First-principles data

monoclinic Ge3 Sc2 Zn2 in C2/m, no. 12; r²SCAN; Sc 3d contribution to N(EF) in states per eV per Sc atom 0.44; Zn 3d contribution to N(EF) in states per eV per Zn atom 0.014; Ge 4s contribution to N(EF) in states per eV per Ge atom 0.013; Ge 4p contribution to N(EF) in states per eV per Ge atom 0.34
tetragonal In1 O3 P1 in P4̄2₁c, no. 114; r2SCAN+rVV10; theoretical Eg (direct) 2.39 eV
tricopper silicide (Cu₃Si), (0001) surface slab, ≈8-Å-thick layer; BLYP; density of states within about 0.2 eV of the Fermi energy 0.249 states/eV per atom
CsOsO4 in I41/a, 189Os Mössbauer spectrum; r²SCAN; osmium isomer shift δIS (rel. to Ir-189 source) -2.70 mm/s
orthorhombic ordered CoAs₀.₂₅Sb₀.₇₅ in Pmm2, no. 25, Sn substituting for As, 1 out of 4; BEEF-vdW (remark: doubtful: it includes the strain energy of another functional's geometry); ΔE_sub 0.1 eV
trigonal Hg1 I6 Mg1 U1 in P312, no. 149; r2SCAN+rVV10; effective mass of electrons in the (001) plane 8.0 m₀; electron effective mass along the c axis 8.7 m₀
Cs2AgGdCl6 in Fm-3m; r2SCAN+rVV10; distance to the convex hull 0.0 meV atom⁻¹; atomization energy per atom 3.90 eV atom⁻¹; calculated density 4.06 g/cm3
tetragonal Cd1 Mg2 O4 Zn1 in I4̄2m, no. 121; r²SCAN; rms thermal displacement of Mg atoms parallel to c at 298 K 0.089 Å; rms vibrational amplitude of magnesium in a direction perpendicular to c at 298 K 0.083 Å; rms thermal displacement of Cd atoms parallel to c at 298 K 0.099 Å; rms vibrational amplitude of cadmium in a direction perpendicular to c at 298 K 0.092 Å; rms thermal displacement of Zn atoms parallel to c at 298 K 0.087 Å; rms vibrational amplitude of zinc in a direction perpendicular to c at 298 K 0.087 Å
Ba(OH)At in Pnma; r2SCAN+rVV10; volume 26 Å³/atom
spinel ZnSc₂S₄; AMSET without the carriers' screening of phonons (r2SCAN's bands fitted to HSE06's, with spin-orbit coupling); fraction of hole scattering due to polar phonons in the pure crystal at 600 K 97 %; ratio of the maximum p-type power factor along the best axis to the worst-axis power factor at the same carrier concentration (AMSET, 600 K) 1.0; maximum p-type power factor along the best axis at 600 K from AMSET 10.9 μW/(cm K²); hole conductivity σp from AMSET (10¹⁹ holes/cm³, 600 K) 14 S/cm; μh (p = 10¹⁹ cm⁻³, 600 K, AMSET) 9 cm2/V·s
monoclinic Cu2 La6 Sn7 in C2/m, no. 12; r²SCAN; bulk modulus under hydrostatic loading 61.2 GPa
NaMnBi in P4/nmm; r2SCAN+rVV10 shifted to the HSE06 gap; theoretical optical absorption onset relative to Eg 0.05 eV; direct-transition absorption onset at α = 10 × 10⁴ cm⁻¹ 1.64 eV; direct absorption coefficient at 589 nm 18 per μm; ideal solar cell efficiency for a 0.5 μm thick absorber with direct absorption only 31.3 %
GaAl3SbAs3 in Pmm2, (110) surface; r²SCAN; surface energy σ 0.9 J m-2
tetragonal Co2 Mg2 Sn1 in P4/mbm, no. 127; r²SCAN; cobalt 3d occupation number per atom 8.0; normalized first moment of the occupied Co 3d projected density of states about EF -2.35 eV; tin 5s occupation number per atom 1.6; normalized first moment of the occupied Sn 5s projected density of states about EF -8.37 eV; tin 5p occupation number per atom 3.6; normalized first moment of the occupied Sn 5p projected density of states about EF -3.66 eV
Al35ZrN36 in P3m1; r²SCAN; K0 207 GPa
FeNb2O6 in P21/c; r2SCAN+U; net magnetization 0.0 μB/atom
tetragonal La4 P1 Te3 in I4/mmm, no. 139; PET-OMat-S (machine-learned potential); lowest ω_opt(Γ) (< 0 if imaginary) 47.35 cm^-1
hexagonal YbCu5 in P6/mmm; r²SCAN; CIE L* 84; CIE a* 2; CIELAB yellow-blue coordinate b* 7; chroma (C*ab) 7
tetragonal barium indium oxide (Ba₂In₂O₅) in P4/mmm, no. 123, Hg substituting for In, 1 out of 8; HSE06 (remark: doubtful); theoretical widest DOS gap near the Fermi level EF 0.709 eV [lab value: Ba2In2O5 (Ima2): optical gap = 2.94 eV (at an unstated temperature, by diffuse reflectance spectroscopy, on a polycrystal)]
interface between Hf₅Sn₃ and AlSb(001); r²SCAN; specific interfacial energy 0.59 J m-2
CaPd2Au3 in P6/mmm; r²SCAN; CIE L* 77; CIE a* 4; CIELAB yellow-blue coordinate b* 1; chroma (C*ab) 4
tetragonal K1 O4 Rb2 V1 in I4̄2m, no. 121, P = 2.5 GPa; DD-RSH-CAM; theoretical E_gap 7.7 eV
B20 ruthenium monosilicide, (001)-plane biaxial strain: +2.25%; HSE12s; theoretical direct gap Eg,dir 0.760 eV [lab value: unstrained RuSi (P213): band gap = 0.31 eV (activated resistivity)]
tetragonal Ge4 Ni3 Rh1 Y2 in P4̄m2, no. 115; r²SCAN; volume 16 Å³/atom